## YAuGa6 in P4/mmm
r2SCAN meta-GGA results
E_f: -0.3 eV atom⁻¹

## HfTiAs in Pnma
r2SCAN meta-GGA results
E_f: -1.0 eV atom⁻¹

## Y7Rh2Se2 in Imm2
r2SCAN meta-GGA results
E_f: -1.1 eV atom⁻¹

## TiRh5Si in P4/mmm
r2SCAN meta-GGA results
E_f: -0.6 eV atom⁻¹

## C49 TiSi2 in Cmcm
r2SCAN-L results
E_f: -0.5 eV atom⁻¹
experiment: TiSi2 (Fddd): formation enthalpy -170 kJ/mol (by high-temperature calorimetry)

## CaRhSi2 in Pnma
r2SCAN meta-GGA results
E_f: -0.8 eV atom⁻¹

## CaGa2O4 in Fd-3m
BEEF-vdW results
E_f: -2.2 eV atom⁻¹

## Fe5CoMn6 in Immm
r2SCAN meta-GGA results
E_f: 0.1 eV atom⁻¹

## Pt5Zn4Ga in P4/mmm
HSE06 hybrid DFT results
remark: doubtful: it includes the strain energy of another functional's geometry
E_f: -0.7 eV atom⁻¹

## ordered Sr0.875Ca0.125Mg0.25Zn0.75 in Fmm2
DFT (PBEsol) results
E_f: -0.1 eV atom⁻¹

## La2Cu3In5 in Ibam
r2SCAN meta-GGA results
E_f: -0.4 eV atom⁻¹

## Ba4PtRe2O12 in C2/m
r2SCAN meta-GGA results
E_f: -2.4 eV atom⁻¹

## Y27BN26 in Fm-3m
r2SCANh results
E_f: -1.9 eV atom⁻¹

## Ta4NbC4 in I4/m
r2SCAN meta-GGA results
E_f: -0.7 eV atom⁻¹

## LaPuO2I2 in P4mm
r2SCAN+rVV10 results
E_f: -2.9 eV atom⁻¹

## D022 VNi3 in I4/mmm
BLYP results
E_f: -0.2 eV atom⁻¹

## Rh5Pd in P4/mmm
MS-PBEl results
E_f: 0.0 eV atom⁻¹

## LaAg2As2 in I4/mmm
r2SCAN meta-GGA results
E_f: -0.6 eV atom⁻¹

## Cu4Sc4Se7S in Imm2
DFT (PBEsol) results
E_f: -1.0 eV atom⁻¹

## Be3Mg3SeTe5 in P3m1
HSE06 hybrid DFT results
E_f: -0.8 eV atom⁻¹

## lanthanum yttriate (LaYO3) in P3m1
DFT (PBEsol) results
E_f: -3.6 eV atom⁻¹

## Ag3B5O9 in P212121
r2SCAN meta-GGA results
E_f: -2.0 eV atom⁻¹

## chromium difluoride dioxide (CrO2F2) in P21/c
r2SCAN+rVV10 results
E_f: -2.0 eV atom⁻¹

## C5H7N3OS in P-1
r2SCAN+rVV10 results
E_f: -0.1 eV atom⁻¹